First-principles data

We ran DFT-HSE06 on Os₂RaF₁₂ (space group P1̄, No. 2) and found that its computed energy gap is 3.7 eV.
When CuMo₂Nb (space group P4/mmm, No. 123) is calculated with DFT-HSE06, the minimum optical phonon frequency ω_min at the Γ point (imaginary modes negative) is 169.3 cm-1.
We ran PBEsol with spin–orbit coupling on IrZr₂Si₂ (space group P4/mbm, No. 127) and found that its resistivity temperature coefficient α at room temperature is 0.38 % per K, its 77 K resistivity is 11 μΩ-cm, its lowest 8 nm nanowire resistivity among the three axes at room temperature is 68 μΩ-cm, its electronic mean free path λ at room temperature weighted by contribution to the current is 3.8 nm, its Drude lifetime τ_D at room temperature is 12 fs and its electron thermal conductivity k_e at room temperature (WF law) is 9.1 W/m-K.
We ran DFT-r2SCAN on Pt₆VNb (space group P4/mmm, No. 123) and found that its closest Nb–Pt contact distance is 2.78 Å, its NN Pt–Pt separation is 2.78 Å and its closest V–Pt contact distance is 2.79 Å.
When Er₂Se₃O₉ (space group P1̄, No. 2) is calculated with DFT-r2SCAN, the maximum phonon frequency is 932 cm-1, the ω_LO,max at Γ is 932 cm-1, the phonon band center is 351 cm-1, the T_D derived from the average phonon frequency is 674 K, the widest phononic band gap is 127 cm-1 and the ZPE is 65.3 meV per atom.
When Mo₂Ti₄C₃P₃ (space group C2/c, No. 15) is calculated with DFT-r2SCAN, the elastic tensor component C44 is 198 GPa, the elastic tensor component C55 is 199 GPa, the elastic tensor component C66 is 126 GPa, the elastic tensor component C15 is -1.6 GPa, the elastic tensor component C25 is 0.4 GPa and the elastic tensor component C35 is -3.3 GPa.
When orthorhombic CuGeO₃ is calculated with PBE0, the a-axis lattice constant is 9.000 Å, the lattice parameter b is 2.946 Å and the unit-cell parameter c is 4.930 Å. In the lab, it shows a = 4.81, b = 8.47, c = 2.941 Å (orthorhombic uniform (undistorted) phase, 300 K, Pbmm setting, diffraction, on the paper's own axes).
We ran r2SCAN with spin–orbit coupling on Ir₅Mn₂Cr (space group Pbam, No. 55) and found that its orbital magnetic moment of chromium with spins along the a axis is 0.066 μ_B, its orbital magnetic moment of manganese with spins along the a axis is 0.072 μ_B, its local orbital moment on Cr for spin quantisation along the c axis is 0.071 μ_B and its local orbital moment on Mn for spin quantisation along the c axis is 0.083 μ_B.
When Bi₂Ba₃S₇ (space group C2/m, No. 12) is calculated with r2SCAN+rVV10, the elastic tensor component C44 is 14.9 GPa, the elastic tensor component C55 is 19.6 GPa, the elastic tensor component C66 is 17.6 GPa, the elastic tensor component C15 is -4.5 GPa, the elastic tensor component C25 is 0.2 GPa and the elastic tensor component C35 is -1.3 GPa.
We ran DFT-r2SCAN on Ti₂SrBaN₄ (space group P4mm, No. 99) and found that its electron band mass is 0.33 m0.
When Mo₃WS₈ (space group P6̄m2, No. 187) is calculated with DFT-r2SCAN, the Frohlich parameter (hole) is 0.010 and the Fröhlich α for electrons is 0.0077.
We ran DFT-r2SCAN on Ce2TaS6 (space group P21/c) and found that its average QTAIM charge of Ce is 1.97 e, its average QTAIM charge of Ta is 2.20 e and its average QTAIM charge of S is -1.02 e.
When BiPO₄ (space group P2₁/m, No. 11) (at 300 K) is calculated with DFT-r2SCAN, the cubic-to-harmonic force ratio in percent at classical thermal displacements is 13, the Γ_4ph as a percentage of Γ_total for heat-carrying phonons is 14 and the percent of lattice heat conduction due to interband phonon tunneling is 7.
When CaNa₃Si₈ (space group P4̄m2, No. 115) is calculated with DFT-r2SCAN, the ω_p,mid/ω_p,max (principal values) is 1, the solar absorptance α_s (flat surface) is 44 %, the −ε′/ε″ (633 nm) is 0.02, the 633 nm reflectivity is 48 % and the polarised reflectance contrast ΔR at 633 nm is 8 points.
We ran PET-OMAD-S (machine-learned potential) on a neutral In antisite on the P site (InP) (site 2 of 3) in In₂PSb (space group Pm, No. 6) (24-atom cell, from the pure elements) and found that its defect formation enthalpy ΔH_f is 1.8 eV.
When Zn6Ga (space group R-3) is calculated with DFT-r2SCAN, the resistivity–mean free path product along the worst axis is 12.8 ×10⁻¹⁶ Ω m².
When TlCuHfS3 (space group Cmcm) (at 300 K) is calculated with DFT-r2SCAN, the median group velocity v_g of the heat carriers in the direction of maximum thermal conductivity is 1.9 km s⁻¹ and the median lifetime of the phonons responsible for heat conduction along the easiest heat-flow direction is 3.1 ps.
When Cu₂K₃Br₇ (space group I4/mmm, No. 139) is calculated with r2SCAN+U+rVV10, the volume-normalized absorption cross section of a small nanosphere in water (400–700 nm) is 9.1 μm²/μm³ and the volume-normalized absorption cross section of a small nanosphere in water (700–1350 nm) is 30 μm²/μm³.
We ran DFT (LDA) on Ta3CrAl2C2 (space group P3m1) (+3% biaxial strain in the (0001) plane) and found that its density of states within about 0.2 eV of the Fermi energy is 0.436 states/eV per atom, its strain energy is 24.64 meV per atom and its mean in-plane stress σ_∥ (positive = tensile) is 9.117 GPa.
We ran r2SCAN+rVV10 on RbMgUTe3 (space group P21/m) and found that its 300 K effective density of valence-band states N_V is 1.5e+20 cm⁻³, its energy offset ΔE to the next same-spin valence band is 0.00 eV and its absolute energy difference between the majority- and minority-spin VBMs is 1.62 eV.
We ran r2SCAN with HSE06 band edges on interstitial La in La2Zr2O7 (space group C2/m) (remark: further charges may be stable) and found that its ε(3+/2+) − E_v is 3.85 eV, its E_c − ε(3+/2+) is 1.79 eV, its ε(2+/+) − E_v is 4.43 eV and its E_c − ε(2+/+) is 1.21 eV.
When ZnPt₃ (space group I4/mmm, No. 139) is calculated with DFT-r2SCAN, the interband part of Im ε(ω) at a photon energy of 3 eV is 15 and the interband part of Im ε(ω) at a photon energy of 5 eV is 4.9.
When UO₃ (space group I4₁/amd, No. 141) is calculated with r2SCAN with spin–orbit coupling, the r²SCAN bandgap including SOC is 1.84 eV. When UO3 (phase not stated) is measured, the band gap is 2.3 eV.
We ran r2SCAN+DMFT at 600 K on MgCu₃Si₄O₁₂ (space group Pmna, No. 53) (double counting: following, bands: r2scan, kelvin: 600) and found that its magnetic-ion character at the poorer band edge in DMFT, set to 0 if gapless or if a wide band determines the gap is 45 %.